Simulation summary

| crystal | space group | system | functional | result | experiment |
|---|---|---|---|---|---|
| α-tantalum hemicarbide | - | - | r2SCAN, fully quasi-harmonic | mean linear thermal expansion at 300 K in the full quasi-harmonic approximation by r2SCAN 4.5 10⁻⁶/K | linear thermal expansion coefficient 7.8 10⁻⁶/K |
| tetragonal Ca1 O3 Zn2 | I4/mmm | - | r2SCAN meta-GGA | hole mass (harmonic mean over directions) 0.982 m_e | - |
| trigonal Ba3 Cd1 In2 | P-3m1 | - | DFT (PBE) | net moment 0.00 μB per atom | - |
| CaBiHg2F7 | P1 | - | r2SCAN meta-GGA | energy of formation -2.54 eV per atom | - |
| CsCl-type LaTl | Pm-3m | - | DFT (PBEsol) | density 9.472 g/cm³; mean distance to the nearest neighbour 3.394 Å; lattice constant a 3.919 Å; mean distance from the La site to its 8 nearest neighbours 3.394 Å | a = 3.91 Å (CsCl type) |
| trigonal LaAgOS (lanthanum silver oxysulfide) | P3m1 | uniaxial strain ∥ [1-100]: +2.4% | PET-OMAD-S (machine-learned potential) | volume 21.4 Å³ per atom | unstrained LaAgOS (P4/nmm): volume 18.53 Å³/atom (diffraction) |
| trigonal Cu1 Se2 Y1 | P3m1 | - | DD-r2SCANH with spin-orbit coupling | calculated band gap 1.94 eV | - |
| orthorhombic Li1 Rb1 S1 | Pnma | - | r2SCAN meta-GGA | net moment 0.00 μB per atom | - |